WMoS2Te2 [Cm], +1.5% biaxial strain in the (100) plane, other dimensions held | HSE06@PBE | calculated minimum direct energy gap: 1.389 eV
α-V2O5 [Pmmn] | r2SCAN (remark: without LO-TO splitting) | top zone-centre optical mode: 1054 cm-1; vs measured: highest zone-centre phonon = 992 cm⁻¹ (Raman spectroscopy)
YB2 [I4/mmm] | r2SCAN | DOS near EF (about ±0.2 eV): 0.546 states/eV per atom | mean Fermi speed: 5.354 10⁵ m/s | orientationally averaged unscreened plasma frequency: 5.423 eV | Drude ħω_p (ab-plane component): 4.518 eV | Drude plasma energy ħω_p along the c axis: 6.885 eV | ρ × λ (directional average): 10.03 10⁻¹⁶ Ω m²
CdLi2O2 [Fdd2, No. 43] | r2SCAN | mass per unit volume: 4.89 g/cc | formation energy with respect to competing phases: 56 meV atom⁻¹ | cohesive energy of the solid: 3.62 eV atom⁻¹
F6K2Te [P-3, No. 147] | r2SCAN | enthalpy of formation: -2.60 eV atom⁻¹
KBH4 (potassium tetrahydroborate) [R3m, No. 160] | r2SCAN | maximum electromechanical coupling coefficient k_t²: 20.7 % | maximum longitudinal piezoelectric constant e33: 0.34 C m⁻² | largest thin-film transverse piezoelectric coefficient e31,f: 0.40 C m⁻² | highest thin-film figure of merit for energy harvesting (e31,f²/ε): 3.7 GPa | largest squared coupling factor of the thickness-shear mode: 35.1 %
H2PTi2 [P-3m1, No. 164] | PBEsol with the coupling to phonons | Sommerfeld constant γ: 6.67 mJ/(mol K²)
cubic perovskite potassium tantalum oxide | PET-MAD-S 1.6 (machine-learned potential) | bulk modulus B: 182 GPa; vs measured: bulk modulus = 235 GPa (cubic perovskite, adiabatic)
Pt3SSe7Ti [Pm, No. 6], at p = 4 GPa | r2SCAN+D3(BJ) (remark: doubtful) | DOS near EF (about ±0.4 eV): 0.210 states/eV per atom
BiCl6Rh [R-3, No. 148] | r2SCAN+rVV10 | enthalpy of formation: -1.01 eV atom⁻¹
Fe2KLiO4 [P6_322, No. 182] | r2SCAN | largest altermagnetic band splitting: 0.02 eV
α-ThSi2-type calcium disilicide | PET-OMAD-S (machine-learned potential) | cell volume per atom: 20.0 Å³/atom; vs measured: CaSi2 (P-3m1): volume = 22.25 Å³/atom (diffraction)
Rb2UPoO6 [Fm-3m] | HSE06 | calculated band gap Eg: 3.02 eV
Br6Cs2GeSn [P2_1/m, No. 11] | r2SCAN | net magnetic moment μ: 0.00 Bohr magnetons per atom
CrLuSe3 [Pnma, No. 62] | r2SCAN+rVV10 | mass per unit volume: 7.38 g/cc | formation energy with respect to competing phases: 82 meV atom⁻¹ | cohesive energy of the solid: 4.67 eV atom⁻¹
C2SiTi [P-4m2, No. 115], under biaxial strain of -1% in the (110) plane | PBEsol | bulk modulus B: 194 GPa